HSE06 predicts that Fe(NH3)2PO4 (space group Pnma, orthorhombic) has a computed Eg (direct) of 4.08 eV.

r2SCAN+U gives CaGeN2 (space group P2_12_12_1, orthorhombic) a computed Eg (direct) of 3.46 eV and a computed band gap in the presence of spin-orbit coupling of 3.46 eV.

In experiments on AgSbO3 (R-3), the band gap is 2.5 eV (ilmenite, ceramic, 300 K, spectroscopic ellipsometry). In experiments on AgSbO3 (Fd-3m), the band gap is 2.3 eV (powder, spectroscopic ellipsometry). r2SCAN gives ilmenite AgSbO3 (space group R-3, rhombohedral) a computed Eg (direct) of 0.69 eV and a computed band gap in the presence of spin-orbit coupling of 0.63 eV.

GW (G0W0@r2SCAN) predicts that CaC2O2N2 (space group R3c, rhombohedral) has a computed Eg (direct) of 6.47 eV, a spectral weight of the quasiparticle peak at the VBM of 0.79 and a quasiparticle weight at the conduction band minimum of 0.82.